DFT results

r²SCAN predicts that dry ice (carbon dioxide) has a formation energy per atom of -1.36 eV atom⁻¹.

GGA-PBE predicts that tetragonal PbTiO3 (P4mm) (-3% biaxial strain in the (001) plane) has an average volume per atom of 13.9 A^3/atom. Measurements on unstrained PbTiO3 (P4mm) find a volume of 12.68 Å³/atom (298 K, diffraction).

GGA-PBE predicts that ZrCuSn (F-43m) (wavelength: 633, thickness: 10) has a smallest principal value of ħω_p of 4.19 eV, a lowest plasmon energy of 14.33 eV, a power reflection coefficient at 633 nm of 41 %, a plasmonic figure of merit −ε′/ε″ at 633 nm of 0.00, a lightness index L* of 74 and a red–green coordinate a* of -4.

r²SCAN predicts that ScNbO4 (scandium niobate) (Cmc2_1) has a density ρ of 4.402 g/cc, a mean nearest-neighbor separation of 1.936 Å, a unit-cell edge length a of 3.693 Å, a b of 15.83 Å, a unit-cell parameter c of 5.212 Å and a Nb–neighbour distance averaged over the 6 closest atoms of 1.999 Å.

PET-MAD-S 1.6+D3(BJ) (machine-learned potential) predicts that a sheet of Mo2SSe3 (Pmn21) (2 layers) has a cleavage energy of 0.45 J/m^2.

GGA-PBEsol predicts that gamma′-TaCo3 (remark: without LO-TO splitting) has a top zone-centre optical mode of 265 cm⁻¹.

r²SCAN predicts that LiAlS2 (I41/amd) has a total magnetic moment per atom of 0.00 μ_B/atom.

r2SCAN+rVV10, from the optical spectrum predicts that ScAlTe (P4/nmm) has a plasma frequency ωp of the free electrons of 4.75 eV.

isotropic Eliashberg theory in r2SCAN predicts that BaZnIn3 (I4mm) has a Tc (iso. Eliashberg, r2SCAN) of 0.3 K.

HSE gives AgSn3SbTe5 (R3m) a calculated energy band gap of 0.35 eV.

r²SCAN gives Li3Mn2Fe3O8 (P1) an energy above the lowest-energy combination of other phases of 25 meV/atom.

r²SCAN predicts that GdCo2Ni4Si4 (C2/m) has a density ρ of 7.68 g/cc, an energy above the lowest-energy combination of other phases of 172 meV/atom, a cohesive energy per atom of 5.06 eV atom⁻¹ and a density of states at the Fermi energy of 0.43 per eV per atom.